With DFT (r2SCAN), we obtain for PtVHf₂ (P4/mmm, No. 123) a bare Drude plasma energy of 4.33 eV, a minimum unscreened ħω_p over polarizations of 3.64 eV, a lowest plasmon energy of 13.48 eV, an opaque-surface solar absorptance α_sol of 45 %, a visible light transmittance of a 10 nm film of 22 % and an energy width ΔE of the hyperbolic window of 0.00 eV.
With r²SCAN+rVV10, we obtain for tetragonal InGaAs₂(100) [zincblende (110)] covered by cubic TaN(100) (remark: this method failed a lab check: work of separation) a work of separation per unit area of 1.36 J/m^2.
Calculations on LaTi3 (Cmmm) (on the lattice of LaSc3) with hybrid DFT (HSE06) yield an electronic density of states near the Fermi level (within about 0.2 eV) of 0.896 states/eV per atom, a spin polarisation near the Fermi level of -2.09 % and a highest spin moment of any atom of 1.853 μ_B.
With hybrid DFT (HSE06), we obtain for MnIn2PaO6 (R3) a maximum absolute site-projected moment within Mn spheres of 4.29 μ_B and a maximum absolute site-projected moment within Pa spheres of 0.77 μ_B.
With DFT (r2SCAN), we obtain for Ba3Co4Ge4 (I-43m) a density of states at the Fermi level of 0.45 per eV per atom.
Calculations on Ni₁₂Ce₂P₇ (P6̄, No. 174) with DFT (r2SCAN) yield an occupation n_3p per P atom of 3.8 and an occupied P 3p band centre relative to EF of -5.20 eV.
Calculations on Al₃Co₈Mg₄Si (Pm3̄m, No. 221) with DFT (r2SCAN) (remark: doubtful) yield an electronic density of states near the Fermi level (within about 0.4 eV) of 0.466 states/eV per atom.
Calculations on NiPd₃ (P6₃/mmc, No. 194) with PBEsol+DMFT yield a largest persistent d-electron local moment in the paramagnet of 0.789 μ_B and a max. instantaneous d moment of 1.053 μ_B.
Calculations on Al₂Se₃ (Cc, No. 9) ((001)-plane biaxial strain: -1%) with r²SCAN+rVV10 yield a calculated smallest direct gap of 2.557 eV. Experiment gives unstrained Al2Se3 (Cc) a band gap of 3.1 eV.
With AM05, we obtain for LaSr₂NaS₄ (P2/m, No. 10) a calculated energy gap of 1.76 eV.
With DFT (r2SCAN), we obtain for Al₂Au₈Ge (C2/m, No. 12) a stiffness matrix element C11 of 122 GPa, a stiffness matrix element C12 of 119 GPa, a stiffness matrix element C13 of 110 GPa, a stiffness matrix element C22 of 152 GPa, a stiffness matrix element C23 of 112 GPa and a stiffness matrix element C33 of 129 GPa.
Calculations on BiPS₄ (P2₁/c, No. 14) with r²SCAN+rVV10 yield a bulk modulus K of 21 GPa.
Calculations on cubic Rb₂O(111) covered by hexagonal Ti(0001) with r²SCAN+rVV10 yield a shortest interatomic distance across the interface of 3.76 Å and an interfacial dipole shift of 3.14 eV.
With DFT (r2SCAN), we obtain for CaO₃ (Aea2, No. 41) ((001)-plane biaxial strain: +1%) a mean atomic volume of 12.2 Å^3/atom.
With DFT (PBEsol), we obtain for InTl₃K₂Br₆ (C2, No. 5) ((001)-plane biaxial strain: +1.5%, cell clamped out of plane) a static relative permittivity of 17.8.
With hybrid DFT (HSE06), we obtain for a statistically disordered mixed crystal of Ag₀.₁Cu₀.₉GaO₂ (R3̄m, No. 166) a calculated fundamental gap including spin–orbit effects of 2.36 eV, a calculated min. direct Eg (sampled k-points) of 3.72 eV and a calculated bowing constant of the band gap of 0.52 eV.
Calculations on amorphous H₄₀Si₃₇B₁₈C₅ (mass density 1.777 g cm⁻³) with r²SCAN+rVV10 (remark: a learned potential made the glass; the alloy has partly unmixed) yield a minimum thermal conductivity at 300 K (Cahill-Pohl model) of 1.2 W/(m K), a high-temperature limit of the Cahill-Pohl minimum thermal conductivity of 1.4 W/(m K), a longitudinal elastic wave speed of 6.38 km s⁻¹ and a transverse sound velocity of 3.67 km s⁻¹.
Calculations on Rb2CaNiBr6 (Fm-3m) with hybrid DFT (HSE06) yield a calculated Eg (direct) of 3.49 eV.
Calculations on hexagonal Ta₂AlC(0001) covered by hexagonal YCu₅(101̄0) with r²SCAN+rVV10 yield a work of separation per unit area of 3.99 J/m^2, a shortest interatomic distance across the interface of 2.42 Å and a Φ(film) − Φ(substrate) of -0.800 eV.
With r²SCAN+U, we obtain for CoZnPb₂Ge₂O₈ (P3, No. 143) a bulk modulus K of 47 GPa.
Calculations on Br on S's site in RuPS (P21/c) with r²SCAN with HSE06 band edges yield a ZPL (h⁺ capture at q = 0) of 0.84 eV, a Franck–Condon shift for hole capture at charge 0 of 0.20 eV, an average vibrational quantum for hole capture by a center of charge 0 of 34 meV, a lower bound to the Huang-Rhys S factor for hole capture at a centre in charge state 0 of 5.8, a classical hole capture barrier (q = 0) of 0.50 eV and a luminescence band maximum for radiative capture of a hole by the defect with charge 0 of 0.63 eV.
Calculations on the N_S defect in ordered Mg₀.₇₅Zn₀.₂₅S (P4̄3m, No. 215) (in the growth limit that most favours this defect) with r²SCAN with HSE06 band edges yield a defect formation energy at mid-gap of 1.95 eV.
With DFT (r2SCAN), we obtain for AlMnCrNb (F4̄3m, No. 216) a bulk modulus K of 175 GPa.
With DFT (r2SCAN), we obtain for Pd2GeSi (Pmc21) an average Bader volume of Pd of 16.9 Å^3, an average Bader volume of Ge of 14.6 Å^3 and an average Bader volume of Si of 13.5 Å^3.